DFT results

| crystal | space group | case | method | remark | result | experiment |
|---|---|---|---|---|---|---|
| sulfoapatite Ba₁₀O₂₄P₆S | - | - | DFT-r2SCAN | - | elastic constant C15 1.4 GPa | - |
| Al₃As₇GaInY₂ | Cm | - | DFT-r2SCAN | - | volume per atom 26.4 Å3/atom | - |
| FeIr₂Nb | P4/mmm | - | DFT (LDA) | - | volume per atom 13.6 Å3/atom | - |
| Sr2ScAlS5 | Cmc21 | - | DFT-r2SCAN | - | average on-site IFC (Sr) 77 N/m; average on-site IFC (Sc) 136 N/m; average on-site IFC (Al) 201 N/m; average on-site IFC (S) 116 N/m | - |
| TaCo3B2 | P6/mmm | - | DFT-r2SCAN | - | width of the photon-energy range with hyperbolic dispersion 0.00 eV; average imaginary part of the interband relative permittivity (800–2500 nm) 35 | - |
| Au₂Lu₂Sn | P4₂/mnm | - | DFT-r2SCAN | - | ρλ figure of merit along the worst transport axis 41.0 ×10⁻¹⁶ Ω m² | - |
| O₄Sn₃ | Pbam | - | r2SCAN shifted to the HSE06 gap | - | refractive index at 589 nm for light polarized along a 2.23; n (E ∥ b, λ = 589 nm) 2.41; RI at 589 nm (along c) 2.78 | - |
| CuAu-type InMg | - | - | DFT-r2SCAN | - | Mg-projected mean phonon frequency 171 cm⁻¹; In-projected mean phonon frequency 82 cm⁻¹ | - |
| NiMoO4 | Cmcm | - | r2SCAN+U | - | root-mean-square displacement of oxygen atoms along a at 298 K 0.090 Å; square root of the b-axis mean-square displacement of O at 298 K 0.091 Å; rms vibrational amplitude of oxygen in the c direction at 298 K 0.093 Å | - |
| SmN | Fm-3m | - | DFT-r2SCAN | - | Debye-averaged speed of sound 4.05 km s⁻¹; max. P-wave velocity VP over all directions 6.14 km s⁻¹; slowest speed of sound in any crystal direction 3.59 km s⁻¹; polycrystalline specific acoustic impedance ρv_L 51.1 MRayl; Cahill minimum thermal conductivity κ_min at 300 K 1.01 W m-1 K-1 | - |
| Cu₂Hf | P6/mmm | substitutional silver impurity at the copper site, site fraction 1/24 | DFT-HSE06 | - | electronic DOS in a window of about ±0.4 eV centered on the Fermi energy 0.407 states/eV per atom | - |
| MnP₅Si₄ | P1 | - | DFT-HSE06 | - | calculated E_gap 1.03 eV | - |
| Ag₂Cs₂PaTe₄ | C2/m | - | r2SCAN+rVV10 shifted to the HSE06 gap | - | calculated offset of the absorption onset above the band gap 0.70 eV; E_onset (direct absorption, α = 10/μm) 2.79 eV; linear absorption coefficient (direct transitions, 589 nm) 1.4 per μm; ideal PCE at 0.5 μm absorber thickness (direct transitions only) 17.0 % | - |
| NaO₈Rh₃Tl₂ | R3m | - | DFT-r2SCAN | - | volume per atom 13.2 Å3/atom | - |
| P₃Sc₅ | P6₃/mcm | - | DFT-r2SCAN | - | closest Sc–P contact distance 2.61 Å | - |
| S₃V | P2₁/m | T/K = 300 | r2SCAN+rVV10 | - | 50% thermal conductivity accumulation frequency at 100 nm grain size 95 cm⁻¹; 90% thermal conductivity accumulation frequency at 100 nm grain size 178 cm⁻¹ | - |
| AlLiSe₂ | P4̄m2 | - | DFT-PBEsol | - | bulk modulus B 42 GPa | - |
| MgZrTeO6 | P-31c | at 300 K | DFT-r2SCAN | - | 50% thermal conductivity accumulation frequency at 100 nm grain size 97 cm⁻¹; 90% thermal conductivity accumulation frequency at 100 nm grain size 310 cm⁻¹ | - |
| Cr₄O₉Ti₂ | Cc | - | r2SCAN+U | - | density 4.91 g/cc; formation energy with respect to competing phases 26 meV/atom | - |
| SiGe(100) contacted by FeB₄ | - | - | DFT-r2SCAN | - | interface energy per unit area 1.63 J m-2 | - |
| Ga₅MgPt | P4/mmm | - | DFT-r2SCAN | - | CIELAB lightness 88; a* (CIELAB colour) 3; CIE b* -2; CIE 1976 a,b chroma 3 | - |
| AsSn₂Te | R3̄m | - | optB86b-vdW | - | electronic DOS in a window of about ±0.2 eV centered on the Fermi energy 0.562 states/eV per atom | - |
| RbCoOsP2 | I-4m2 | - | DFT-r2SCAN | - | DOS(EF) (with SOC) 0.32 per eV per atom; cohesive energy with SOC 4.55 eV atom⁻¹ | - |
| As₂BaSb | C2/m | - | HSE06 with spin-orbit coupling | - | calculated E_gap 0.00 eV | - |
| LaGdH2I4 | C2/m | - | rVV10 | - | mean distance d_avg of the 3 nearest atoms from the Gd site 2.344 Å | - |
| Ca₂GeLaN | P4/mbm | temperature: 300, bands: hse06, doping: 20 | Boltzmann transport with scattering in proportion to the density of states (r2SCAN's bands fitted to HSE06's, with spin-orbit coupling) | - | S (n-type, 10²⁰ cm⁻³, 300 K, τ ∝ 1/DOS) -12 uV/K; Seebeck coefficient α at 300 K for 10²⁰ cm⁻³ hole doping with relaxation time τ ∝ 1/DOS 28 uV/K | - |
| BrGeSe | C2/m | - | r2SCAN+rVV10 shifted to the HSE06 gap | - | calculated offset of the absorption onset above the band gap 0.08 eV; E_onset (direct absorption, α = 10/μm) 3.17 eV; linear absorption coefficient (direct transitions, 589 nm) 0.00 per μm; ideal PCE at 0.5 μm absorber thickness (direct transitions only) 14.9 % | - |
| PbSe₂ | C2/m | - | r2SCAN with spin–orbit coupling | - | r²SCAN energy gap with spin-orbit interaction 0.54 eV | - |
| Ba₂LaO₆Ru | R3̄ | +1.5% (0001) biaxial strain | HISS | not the ground state | volume per atom 15.6 Å3/atom | unstrained Ba2LaO6Ru (P-1): volume 15.59 Å³/atom (diffraction) |
| Al₂Se₄Sr | Cccm | free holes | r2SCAN with spin–orbit coupling | - | max. power factor/τ (T = 300 K) 16 ×10¹⁰ W/(m K² s); max. power factor/τ (T = 600 K) 31 ×10¹⁰ W/(m K² s); max. power factor/τ (T = 900 K) 40 ×10¹⁰ W/(m K² s) | - |
| GaIn₃LiP₃STe | C2 | - | DFT-HSE06 | - | calculated smallest direct gap 1.30 eV | - |
| K4Ba10CuNb15O50 | P2/m | - | DFT-r2SCAN | - | volume per atom 15.3 Å3/atom | - |